Simulation summary

With OFR2, we obtain for Pt7Ge (Fm-3m) a cell volume per atom of 15.1 Å³/atom.

With r2SCAN meta-GGA, we obtain for MoTiAs2 (Pmc21) an incompressibility of 143 GPa.

Calculations on C10H10CuN6O6 (P-1) with r²SCAN+rVV10 yield a specific heat at constant volume at 298 K of 0.929 J g⁻¹ K⁻¹.

Calculations on VLiNa2Cl6 (R3) with r²SCAN+U yield an E_f of -1.82 eV per atom.

Calculations on Fe6SiB (P21/m) with r2SCAN meta-GGA yield a max. atomic moment of 2.76 μ_B, a magnetization of 1.90 T, a spin polarization ratio at the Fermi energy (absolute value) of 33 % and an energy advantage of parallel spin alignment over the best alternative arrangement of 57 meV per magnetic atom.

Calculations on InMg2SbN4(110) (Pmn21) (outermost layer InN, subsurface MgN) with r2SCAN meta-GGA yield a position of filled surface states above the valence band edge of 0.23 eV and a mean of the two principal surface stresses (tension positive) of -0.4 N/m.

Calculations on Ir2Si (P-62m) with SG4 yield a density of states N(E) averaged over approximately E_F ± 0.2 eV of 0.873 states/eV per atom.

With HSE06 hybrid DFT, we obtain for CdGeAsP(001) (I212121) (outermost layer half a layer of As, subsurface CdGe, from the bulk band edges) a surface EA of 4.36 eV.

With r²SCAN+rVV10, we obtain for GdTeI (Pmmn) a 5d orbital population per Gd atom (occupied states) of 1.8, a 4f orbital population per Gd atom (occupied states) of 7.1, an occupied Gd 4f band centre relative to the VBM of -5.03 eV, a 5s orbital population per Te atom (occupied states) of 1.7, an occupied Te 5s band centre relative to the VBM of -10.05 eV and a 5p orbital population per Te atom (occupied states) of 4.6.

Calculations on orthorhombic benzene (C6H6) with r²SCAN+rVV10 yield a cell volume per atom of 9.2 Å³/atom. Measurements on it find a volume of 10.30 Å³/atom (150 K, diffraction).

Calculations on Ca2ICl3 (C2/m) with r²SCAN+rVV10 yield an E_exfol of 8.1 meV/Å², a layer exfoliation energy (ΔE_exf) of 41 meV/atom, an IE (monolayer) of 7.02 eV and a monolayer EA of 2.33 eV.

With r2SCAN meta-GGA, we obtain for ReCa3Na3O8 (R-3m) an electron effective mass in the ab plane of 3.3 m_0 and an effective mass of electrons along the crystallographic c axis of 7.7 m_0.

With r2SCAN meta-GGA, we obtain for laurionite-type barium hydroxychloride a Ba-site V_zz of 4.62 ×10²¹ V/m², a quadrupole asymmetry parameter for barium of 0.26, a magnitude of C_Q(Ba) of 26.4 MHz, a highest-frequency Ba NQR line of 13.3 MHz, an O-site V_zz of 13.3 ×10²¹ V/m² and a quadrupole asymmetry parameter for oxygen of 0.04.

Calculations on C13H16N4O4S (P-1) with r²SCAN+rVV10 shifted to the HSE06 gap yield a refractive index at 589 nm in a direction 46° from the a axis of 1.69, a RI at 589 nm (vibration direction 43° from b) of 1.85 and a principal index of refraction at λ = 589 nm with vibration direction 13° from c of 2.00.

With RPA@PBEsol, we obtain for CoRu2MgC (P4/mmm) (remark: doubtful: it includes the strain energy of another functional's geometry) an E_f of 0.07 eV per atom.

Calculations on a V_Rb center in DyRbO2 (R-3m) (under the most favorable growth conditions for the defect) with r²SCAN with HSE06 band edges (remark: further charges may be stable) yield a formation energy at the VBM for charge state 0 of 1.43 eV and a formation energy at the VBM for charge state -1 of 2.28 eV.